Computed values

1. WTe₂O₇ [Pmn2₁]: G0W0 with spin-orbit coupling calculated band gap E_g 4.81 eV
2. WMo₃S₇Se [P3m1], +2% biaxial strain in the (0001) plane, other dimensions held: HSE06@PBE calculated band gap E_g 0.84 eV
3. TiP-type ZrAs, +2% biaxial strain in the (0001) plane, other dimensions held: DFT-LDA calculated band gap E_g 0.00 eV; vs expt.: unstrained ZrAs (P63/mmc): band gap = 0 eV (metallic, no gap)
4. Ba₃Al₂Te₆ (barium aluminum telluride) [C2/c]: r2SCAN+rVV10 calculated band gap E_g 2.13 eV
5. Rb4RuS4 [P-43m]: GGA-PBEsol calculated band gap E_g 0.21 eV
6. ScGaAlN₃ (scandium gallium aluminum nitride) [P3m1], on the lattice of ScInAlN3: GGA-PBE calculated band gap E_g 1.39 eV
7. K2PdSb2 [Cmcm]: r2SCAN+rVV10 calculated band gap E_g 0.85 eV
8. Zn₂NBr [Pna2₁]: HSE calculated band gap E_g 3.38 eV; vs expt.: band gap = 3.28 eV
9. 4H-ZnS: HSE calculated band gap E_g 3.51 eV; vs expt.: band gap = 3.85 eV (4H)
10. RbTl2LuF6 [P21/c]: GGA-PBE calculated band gap E_g 4.44 eV
11. Cs₄CaCdSe₄ (cesium calcium cadmium selenide) [Pban]: HSE calculated band gap E_g 3.08 eV
12. ordered Sb₂S₁.₅Te₁.₅ [Cm], 2D form, 2 layers: r2SCAN+D3(BJ)-ATM calculated band gap E_g 0.43 eV
13. NdPd₆Pb intermetallic [P4/mmm]: r²SCAN (remark: 4f levels left out) calculated band gap E_g 0.00 eV
14. K₂PtAs₂ (potassium platinum arsenide) [Cmcm]: HSEsol calculated band gap E_g 1.07 eV
15. Mg3Co2Ge3 [Cmcm]: r²SCAN calculated band gap E_g 0.00 eV
16. CsMgAs (cesium magnesium arsenide) [P4/nmm]: HSE calculated band gap E_g 1.87 eV
17. ordered In₀.₅Ga₀.₅Bi [P4/mmm]: PW91 calculated band gap E_g 0.00 eV
18. MgPO3F [R-3]: HSE calculated band gap E_g 8.10 eV
19. Ga2TeS2 [I41md]: HSE calculated band gap E_g 3.02 eV
20. zinc blende GaAs [F4̄3m], at 8 GPa: GW (G0W0@PBEsol) calculated band gap E_g 1.60 eV; vs expt.: GaAs (F-43m) at ambient pressure: band gap = 1.43 eV (bulk)
21. MnZnGaGe₂ (manganese zinc gallium germanide) [Cmme]: r²SCAN calculated band gap E_g 0.00 eV
22. ilmenite-type MnSnO₃: r2SCAN+U calculated band gap E_g 1.55 eV
23. B11 TiAg: SCAN calculated band gap E_g 0.00 eV
24. BaNbO₂N [Ima2]: DD-r2SCANH with spin-orbit coupling calculated band gap E_g 1.12 eV; vs expt.: BaNbO2N (perovskite, Pm-3m): band gap = 1.7 eV